Simulation summary

[PBEsol, harmonic] TbAuSi in P63mc: PBEsol vibrational entropy S_vib at 298 K = 118.5 J/(mol K), min ω_ph(q) over cell-doubling q (PBEsol, < 0 if imaginary) = 29 cm-1, GGA-PBEsol frequency of the top Gamma-point phonon excluding the LO shift = 311 cm-1, average phonon wavenumber in GGA-PBEsol = 150 cm-1, E_ZPE from PBEsol phonons = 27.9 meV/atom, top-to-bottom frequency ratio of the lowest-lying gap in the PBEsol phonon spectrum (1 when there is no gap) = 1.08
[a learned potential, quasi-harmonic to first order, at constant pressure, on a structure that the potential relaxed and DFT didn't] YSi in Pnma: C_p at 300 K (MLIP) = 46.0 J/(mol K)
[self-consistent phonons (a learned potential corrected by PBEsol, on DFT's structure as the potential relaxed it when warm)] K2NiF6 in Fm-3m, temperature: 300: SCPH phonon entropy at 300 K using a machine-learned potential corrected to PBEsol = 251.1 J/(mol K), dynamical stabilization temperature (SCPH, PBEsol-corrected potential) = 0.0 K
[PBEsol, harmonic] HfSiP2N6 in C2/c: top-to-bottom frequency ratio of the lowest-lying gap in the PBEsol phonon spectrum (1 when there is no gap) = 1.13, E_ZPE from PBEsol phonons = 104.3 meV/atom, PBEsol vibrational entropy S_vib at 298 K = 111 J/(mol K)
[DFT-PBE] hexagonal HfB2: frequency of the lowest Γ-point optical mode (negative values denote imaginary frequencies) = 438.1 cm-1, coefficient of linear expansion at 300 K averaged over the three principal axes = 5.010 ppm/K, in-plane (⊥ c) coefficient of linear thermal expansion at 300 K = 4.270 ppm/K, c-axis coefficient of thermal expansion (CTE) at 300 K = 6.491 ppm/K, mode-averaged Grüneisen parameter at T = 300 K = 1.397, molar heat capacity at constant pressure and 300 K = 49.14 J/(mol K) [experiment: linear thermal expansion coefficient = 6.3 10⁻⁶/K (hexagonal), linear thermal expansion coefficient = 6.39 10⁻⁶/K (polycrystal, in the basal plane, 298 to 1023 K, high-temperature X-ray diffraction), linear thermal expansion coefficient = 6 10⁻⁶/K (along c, 300 K, high-temperature X-ray powder diffraction), heat capacity = 49.45 J/(mol K) (AlB2 type)]
[PET-OMAD-S (machine-learned potential)] D022 TiAl3, at 6 GPa: standard entropy at 298.15 K = 84.24 J/(mol K) [experiment: TiAl3 (γ, I4/mmm) at ambient pressure: standard entropy = 94.6 J/(mol K) (298 K)]
[PET-OMAD-S (machine-learned potential)] chalcopyrite CuGaTe2 in I-42d: frequency of the lowest Γ-point optical mode (negative values denote imaginary frequencies) = 49.85 cm-1, coefficient of linear expansion at 300 K averaged over the three principal axes = 8.480 ppm/K, mode-averaged Grüneisen parameter at T = 300 K = 0.915, molar heat capacity at constant pressure and 300 K = 96.64 J/(mol K), standard entropy at 298.15 K = 164.08 J/(mol K) [experiment: linear thermal expansion coefficient = 6.9 10⁻⁶/K (chalcopyrite, 300 K)]
[PET-OMAD-S (machine-learned potential)] CsCl-type LiAg in Pm-3m: coefficient of linear expansion at 300 K averaged over the three principal axes = 34.06 ppm/K, mode-averaged Grüneisen parameter at T = 300 K = 1.992, molar heat capacity at constant pressure and 300 K = 47.16 J/(mol K), standard entropy at 298.15 K = 67.12 J/(mol K)